crystal, symmetry, case, experimental value, functional, remark, result
Ca₂Cu₄SnSb₃, P4̄m2, -, -, r2SCAN, -, ⟨q_Bader⟩(Ca) 1.44 e; ⟨q_Bader⟩(Cu) -0.19 e; ⟨q_Bader⟩(Sn) -0.07 e; ⟨q_Bader⟩(Sb) -0.68 e
C6H12PN3S, R3m, -, -, r2SCAN+rVV10, -, E_form -0.09 eV/atom
Sc4Co3Ga, P4/mmm, -, -, r2SCAN, -, m(Sc) -0.25 μB
amorphous Sb30Se70, -, -, -, r2SCAN+rVV10, -, phonon heat capacity Cv(100 K) in the harmonic approximation 0.207 J/g·K; phonon heat capacity Cv(150 K) in the harmonic approximation 0.238 J/g·K; phonon heat capacity Cv(200 K) in the harmonic approximation 0.251 J/g·K; phonon heat capacity Cv(250 K) in the harmonic approximation 0.258 J/g·K; phonon heat capacity Cv(300 K) in the harmonic approximation 0.262 J/g·K; phonon heat capacity Cv(400 K) in the harmonic approximation 0.266 J/g·K
Mn₂Ge, I4/mmm, -, -, HSE06, -, net spin moment 2.65 Bohr magnetons per atom
film of BaF₂(110) [Fm3̄m] on NbFeSb(110) [F4̄3m], -, -, -, r2SCAN+rVV10 with HSE06 band edges, -, VBO (BaF₂ − NbFeSb) -5.89 eV; CBO (BaF₂ − NbFeSb) 1.69 eV
Li3MnAl2O6, P-1, -, -, r2SCAN+U, -, effective mass mn* for electrons 12° away from [101̄] 1.7 m0; effective mass mn* for electrons 13° away from [101] 9.6 m0; electron effective mass at 7° from the b axis 15 m0
Fe(100) [Im3̄m] grown on Ba₂ZnN₂(001) [I4/mmm], -, -, -, r2SCAN+rVV10, this method failed a lab check: work of separation, W_sep 1.52 J m-2
La₂ScGaO₆, P2₁/c, at 600 K, -, r2SCAN, -, wavenumber below which vibrational modes carry 50% of the heat current 54 cm-1; wavenumber below which vibrational modes carry 90% of the heat current 213 cm-1
Na₂PbRh₂O₆, C2/m, -, -, r2SCAN shifted to the HSE06 gap, -, calculated absorption onset relative to the band gap 0.41 eV; threshold energy for direct absorption of 10 per micrometer 2.82 eV; direct-transition absorption coefficient α(589 nm) 0.00 per μm; ideal solar cell efficiency for a 0.5 μm thick absorber with direct absorption only 7.5 %
Ni₂RhAl₃, P3m1, -, -, PBEsol, -, "near-Fermi-level density of states (DOS, window half-width ≈ 0.2 eV) 0.575 states/eV per atom; arithmetic mean of the Voigt and Reuss shear moduli 70.37 GPa; Young's modulus (Voigt–Reuss–Hill average) 183.3 GPa; c11 243.8 GPa; c12 117.6 GPa; c13 83.93 GPa"
"NiSi2 on Si(001), with segregated La", -, -, -, r2SCAN, -, interfacial energy 0.33 J m-2
MgHg₂Zn₃Te₆, P3m1, -, -, MACE-MPA-0+D3(BJ) (machine-learned potential), -, lowest optical phonon frequency at Γ (imaginary shown as negative) 17.56 cm-1
YInSe3, R3m, -, -, r2SCAN+rVV10, -, ab-plane hole mass 0.67 m0; mh* along c 5.1 m0
CoPdS₂, Pmmm, -, -, r2SCAN, -, E_form -0.35 eV/atom
Ag2CdSiS4, Pmn21, +2.4% biaxial strain in the (010) plane, "unstrained Ag2CdSiS4 (Pmn21): band gap 2.56 eV (powder, diffuse reflectance)", DD-PBE0, -, calculated minimum direct band gap 2.293 eV
NaScS2, R3m, -, -, HSE06, -, calculated minimum direct band gap 3.687 eV
K3Ag3As2, R-3m, Ge on As's site, -, r2SCAN+rVV10 with HSE06 band edges, -, emission bandwidth at 300 K for electron capture by a center of charge 0 0.24 eV
Ba₃Zr₂MoO₉, C2/m, -, -, r2SCAN+U, -, square root of the a-axis mean-square displacement of Ba at 298 K 0.081 angstrom; rms vibrational amplitude of Ba in the b direction at 298 K 0.081 angstrom; u_rms of Ba along c at 298 K 0.081 angstrom; square root of the a-axis mean-square displacement of Zr at 298 K 0.054 angstrom; rms vibrational amplitude of Zr in the b direction at 298 K 0.055 angstrom; u_rms of Zr along c at 298 K 0.055 angstrom
PuSi, F4̄3m, -, PuSi (Pnma): saturation moment per atom 0.165 μB (saturation magnetisation), r2SCAN, not the ground state, net spin moment 2.50 Bohr magnetons per atom
CaCuZn, Pnma, -, -, r2SCAN, -, main component Vzz of the EFG tensor at Ca 0.64 ×10²¹ V/m²; EFG asymmetry parameter η at the Ca site 0.08; absolute value of the nuclear quadrupole coupling constant of calcium 0.631 MHz; maximum calcium nuclear quadrupole resonance (NQR) frequency 0.135 MHz; main component Vzz of the EFG tensor at Cu 1.79 ×10²¹ V/m²; EFG asymmetry parameter η at the Cu site 0.16
defect chalcopyrite CdAl₂Te₄, I4̄, -, -, HSE06, -, calculated minimum direct band gap 2.57 eV
RhPt3, Pm-3m, -, -, r2SCAN, -, mean atomic volume 15.0 Å³/atom
MnNi12Si3, P4/mmm, -, -, r2SCAN, -, shear elastic modulus 111 GPa; elastic modulus (E) 286 GPa; Poisson ratio 0.29; ρ_calc 8.25 g/cm^3; modulus of hydrostatic compression 223 GPa; universal anisotropy index A^U 0.50
YPSe₂S₂, P1̄, -, -, r2SCAN+SOC, -, intrinsic carrier density at 900 K 7.8e+15 cm⁻³
SrPdCu2Si, Imm2, -, -, r2SCAN, -, shortest Cu–Si distance 2.38 angstrom; shortest Pd–Si distance 2.41 angstrom; shortest Sr–Cu distance 3.17 angstrom
Fe2V(PO4)3, C2/c, -, -, r2SCAN+U, -, centroid of the Fe-projected phonon DOS 260 cm-1; centroid of the V-projected phonon DOS 260 cm-1; centroid of the P-projected phonon DOS 640 cm-1; centroid of the O-projected phonon DOS 510 cm-1
TiCo₆Ge₆, P6/mmm, -, -, r2SCAN, -, E_form -0.16 eV/atom
(112̄0)-oriented SrZn₂In surface, R3m, 4.4 Å film, -, r2SCAN, -, surface energy per unit area 0.75 J m-2
Zr₆CO₂, P3̄1m, on the lattice of Ti6CO2, -, r2SCAN, -, mean nearest-neighbour distance 2.100 angstrom; mean distance between the zirconium site and the 3 closest atoms 2.105 angstrom
CaIrAu, Imma, -, -, PBEsol, -, mean atomic volume 18.8 Å³/atom
Mg₂ZrRh, P4mm, -, -, r2SCAN, "metallic, and in good metals electrons carry most of the heat", Pugh's ratio B/G 2.27; speed of longitudinal sound waves 4.58 km s⁻¹; shear wave velocity 2.41 km s⁻¹; mean acoustic wave velocity 2.70 km s⁻¹; θD 298 K; theoretical minimum κL 0.72 W/m-K